Calculated properties

Q: What does r2SCAN+rVV10 give for BaScBi (I4/mmm, no. 139)?
A: The shear modulus G is 19.9 GPa, the Young's modulus (Y) is 50.9 GPa, the transverse contraction ratio is 0.28, the ρ is 6.34 g/cm^3, the bulk modulus B is 38.0 GPa and the universal anisotropy index A^U is 1.1.

Task: estimate the r2SCAN+rVV10 result for LiIn₄Al₃As₆Te₂ (P4̄, no. 81).
Answer: shear modulus G 24 GPa and Young's modulus (Y) 63 GPa

Q: What does r²SCAN give for SrO (P6₃/mmc, no. 194)?
A: The shear modulus G is 48.9 GPa, the Young's modulus (Y) is 124 GPa, the transverse contraction ratio is 0.27, the ρ is 5.09 g/cm^3, the bulk modulus B is 89.8 GPa and the universal anisotropy index A^U is 0.65.
Experimentally, SrO (Fm-3m) has a Poisson's ratio of 0.235 (isotropic average of measured elastic constants), a density of 5.04 g/cm³ and a bulk modulus of 91.3 GPa (powder). Experimentally, SrO (cubic, Fm-3m) has a Young's modulus of 143 GPa (polycrystal, 293 K, isotropic average from single-crystal data). Experimentally, SrO (rock salt, Fm-3m) has a shear modulus of 59.1 GPa (single crystal, 298 K, Hill average from single-crystal constants, ultrasonic pulse).

Q: What does r²SCAN give for GaVO₄ (Pc, no. 7)?
A: The shear modulus G is 11 GPa and the Young's modulus (Y) is 20 GPa.

Task: estimate the r²SCAN result for LaMoGe₃ (P6₃/mmc, no. 194).
Answer: shear modulus G 75.6 GPa, Young's modulus (Y) 186 GPa, transverse contraction ratio 0.23, ρ 7.57 g/cm^3, bulk modulus B 116 GPa and universal anisotropy index A^U 0.02

Task: estimate the r²SCAN result for WRh₅ (Cmcm, no. 63).
Answer: shear modulus G 129 GPa and Young's modulus (Y) 339 GPa

Task: estimate the r2SCAN+U result for tetragonal BiCoO3 (P4mm).
Answer: shear modulus G 39 GPa and Young's modulus (Y) 102 GPa

Task: estimate the r²SCAN result for LaNi₃Pd₂ (P6/mmm, no. 191).
Answer: shear modulus G 52.9 GPa, Young's modulus (Y) 141 GPa, transverse contraction ratio 0.33, ρ 9.15 g/cm^3, bulk modulus B 137 GPa and universal anisotropy index A^U 0.17

Q: What does r²SCAN give for SrInAl (Ima2)?
A: The shear modulus G is 30.2 GPa, the Young's modulus (Y) is 73.6 GPa, the transverse contraction ratio is 0.22, the ρ is 4.63 g/cm^3, the bulk modulus B is 43.6 GPa and the universal anisotropy index A^U is 0.24.

Task: estimate the r²SCAN result for LaZnSi (P6̄m2, no. 187).
Answer: shear modulus G 62.6 GPa, Young's modulus (Y) 149 GPa, transverse contraction ratio 0.19, ρ 5.69 g/cm^3, bulk modulus B 80.2 GPa and universal anisotropy index A^U 0.11

Q: What does r2SCAN+U give for MnGe(BO₃)₂ (R3̄, no. 148)?
A: The shear modulus G is 85.8 GPa, the Young's modulus (Y) is 220 GPa, the transverse contraction ratio is 0.28, the ρ is 4.42 g/cm^3, the bulk modulus B is 159 GPa and the universal anisotropy index A^U is 1.2.

Q: What does r2SCAN+U give for FeAs₂O₆ (P3̄1m, no. 162)?
A: The shear modulus G is 76 GPa and the Young's modulus (Y) is 196 GPa.

Q: What does r²SCAN give for La₂CoPt₃Si₄ (P4̄m2, no. 115)?
A: The shear modulus G is 68.4 GPa, the Young's modulus (Y) is 177 GPa, the transverse contraction ratio is 0.29, the ρ is 9.61 g/cm^3, the bulk modulus B is 143 GPa and the universal anisotropy index A^U is 0.32.

Task: estimate the r²SCAN result for Li₆WN₄ (P4₂/nmc, no. 137).
Answer: shear modulus G 73.3 GPa, Young's modulus (Y) 173 GPa, transverse contraction ratio 0.18, ρ 4.33 g/cm^3, bulk modulus B 89.2 GPa and universal anisotropy index A^U 0.04

Task: estimate the r²SCAN result for Sc6Sn2N (Fm-3m).
Answer: shear modulus G 43.8 GPa, Young's modulus (Y) 113 GPa, transverse contraction ratio 0.28, ρ 4.78 g/cm^3, bulk modulus B 86.9 GPa and universal anisotropy index A^U 1.2

Task: estimate the r²SCAN result for Ga₈O₅(BO₄)(BO₃)₃ (Cm, no. 8).
Answer: shear modulus G 70.5 GPa, Young's modulus (Y) 182 GPa, transverse contraction ratio 0.29, ρ 4.35 g/cm^3, bulk modulus B 139 GPa and universal anisotropy index A^U 0.48

Task: estimate the r²SCAN result for MgRu₄Sb₁₂ (Im3̄, no. 204).
Answer: shear modulus G 30.2 GPa, Young's modulus (Y) 82.1 GPa, transverse contraction ratio 0.36, ρ 7.72 g/cm^3, bulk modulus B 98.2 GPa and universal anisotropy index A^U 0.38

Task: estimate the r²SCAN result for CaCu₂Al (R3̄m, no. 166).
Answer: shear modulus G 34.7 GPa, Young's modulus (Y) 87.9 GPa, transverse contraction ratio 0.27, ρ 4.18 g/cm^3, bulk modulus B 58.3 GPa and universal anisotropy index A^U 2.2

Q: What does r2SCAN+rVV10 give for Mg₃BSb₃ (P6₃/m, no. 176)?
A: The shear modulus G is 9 GPa and the Young's modulus (Y) is 23 GPa.

Q: What does r²SCAN give for Ni₂Cu (P3̄m1, no. 164)?
A: The shear modulus G is 85 GPa.

Task: estimate the r²SCAN result for Y₂RhCu (P2₁/m, no. 11).
Answer: shear modulus G 23.0 GPa, Young's modulus (Y) 63.2 GPa, transverse contraction ratio 0.37, ρ 6.68 g/cm^3, bulk modulus B 80.2 GPa and universal anisotropy index A^U 1.5

Task: estimate the r²SCAN result for AcH₃F₆ (R3m, no. 160).
Answer: shear modulus G 9.5 GPa, Young's modulus (Y) 27.0 GPa, transverse contraction ratio 0.42, ρ 4.11 g/cm^3, bulk modulus B 53.8 GPa and universal anisotropy index A^U 23

Task: estimate the r²SCAN result for Ba2ScSbO6 (Fm-3m).
Answer: shear modulus G 101 GPa, Young's modulus (Y) 248 GPa, transverse contraction ratio 0.23, ρ 6.42 g/cm^3, bulk modulus B 154 GPa and universal anisotropy index A^U 0.01
Experimentally, Ba2ScSbO6 (tetragonal) has a density of 6.54 g/cm³.

Task: estimate the r²SCAN result for VIr₈ (I4/mmm, no. 139).
Answer: shear modulus G 225 GPa, Young's modulus (Y) 560 GPa, transverse contraction ratio 0.24, ρ 20.9 g/cm^3, bulk modulus B 363 GPa and universal anisotropy index A^U 0.26

Q: What does r²SCAN give for SrHg₂F₈ (I4̄, no. 82)?
A: The shear modulus G is 9 GPa and the Young's modulus (Y) is 25 GPa.

Q: What does GGA-PBEsol give for CsBa₂Bi₂O₇ (I4/mmm, no. 139)?
A: The shear modulus G is 52 GPa and the Young's modulus (Y) is 132 GPa.

Q: What does r²SCAN give for Zr₅AlSb₃ (P6₃/mcm, no. 193)?
A: The shear modulus G is 71.4 GPa, the Young's modulus (Y) is 178 GPa, the transverse contraction ratio is 0.25, the ρ is 7.37 g/cm^3, the bulk modulus B is 118 GPa and the universal anisotropy index A^U is 0.12.

Q: What does r²SCAN give for tetragonal spinel LiZnNbO₄?
A: The shear modulus G is 52.5 GPa, the Young's modulus (Y) is 138 GPa, the transverse contraction ratio is 0.32, the ρ is 4.94 g/cm^3, the bulk modulus B is 125 GPa and the universal anisotropy index A^U is 0.92.

Task: estimate the r²SCAN result for Mg₁₁Rh₂ (I4̄3m, no. 217).
Answer: shear modulus G 30.4 GPa, Young's modulus (Y) 77.5 GPa, transverse contraction ratio 0.27, ρ 3.13 g/cm^3, bulk modulus B 57.1 GPa and universal anisotropy index A^U 0.05

Task: estimate the r2SCAN+rVV10 result for HgTiTeO₆ (P312, no. 149).
Answer: shear modulus G 33 GPa and Young's modulus (Y) 91 GPa

Q: What does r²SCAN give for ReAuAlSi (P4/nmm, no. 129)?
A: The shear modulus G is 102 GPa and the Young's modulus (Y) is 262 GPa.

Q: What does r²SCAN give for Be₂TiO₄ (C2/c, no. 15)?
A: The shear modulus G is 118 GPa and the Young's modulus (Y) is 299 GPa.